Simulation summary

Within r2SCAN+rVV10, triclinic Sn$_2$Pb$_2$Ba$_3$Ge$_2$ [P-1] is found to have a magnetic moment of 0.00 μB per atom.
tetragonal Ru$_4$VHf$_3$ [P4/mmm] was studied in DFT (r2SCAN), where its average volume per atom equals 16.0 A^3/atom.
Within r2SCAN+rVV10, MnGeS3 [I-42d] is found to have a magnetic moment of 0.00 μB per atom.
tetragonal Ga$_2$CuMgLa [I-4m2] was studied in DFT (r2SCAN), where its La 5d PDOS at E$_F$ (states/eV/La atom) equals 0.80, its La 4f PDOS at E$_F$ (states/eV/La atom) equals 0.075, its Cu 3d PDOS at E$_F$ (states/eV/Cu atom) equals 0.096, its Ga 4s PDOS at E$_F$ (states/eV/Ga atom) equals 0.037 and its Ga 4p PDOS at E$_F$ (states/eV/Ga atom) equals 0.43.
A selenium-on-indium antisite (Se$_{\mathrm{In}}$) in monoclinic indium sesquiselenide [Cc] (4a site at (0.03, 0.26, 0.5)) was studied in r2SCAN+rVV10 with HSE06 band edges (remark: further charges may be stable), where its transition level ε(+/3+) measured from the VBM equals 0.08 eV, its transition level ε(+/3+) measured down from the CBM equals 1.40 eV, its transition level ε(-/0) measured from the VBM equals 0.67 eV and its transition level ε(-/0) measured down from the CBM equals 0.81 eV.
Within DFT (PBEsol), CaMn2Bi2 [P21/m] (remark: not the ground state) is found to have a density of states within about 0.4 eV of the Fermi energy of 0.751 states/eV per atom, a near-E$_F$ spin polarization of -22.44 %, a Hill-averaged shear modulus G$_H$ of 25.20 GPa, an E$_{VRH}$ of 63.50 GPa, a maximum atom-resolved spin moment of 3.498 μB and a Hill-averaged Poisson ratio of 0.260. Experimentally, CaMn2Bi2 (trigonal CaAl2Si2-type, P-3m1) has an ordered moment of 3.85 μB (for Mn, neutron diffraction).
monoclinic UCaK$_2$Se$_4$ [P2/m] was studied in r2SCAN+rVV10, where its hole effective mass along the b axis equals 0.59 m_e, its valence-band hole effective mass at an angle of 6° to the reciprocal axis a* equals 18 m_e and its effective mass of holes at 6° to the c-axis equals 38 m_e.
Mn3SnO6 [Pc] was studied in r2SCAN+U, where its Néel temperature T$_N$ equals 115 K, its mean-field ordering temperature equals 170 K, its paramagnetic Curie temperature θ$_p$ equals 22 K, its magnon bandwidth W equals 35 meV and its maximum magnon propagation speed equals 4.0 km/s.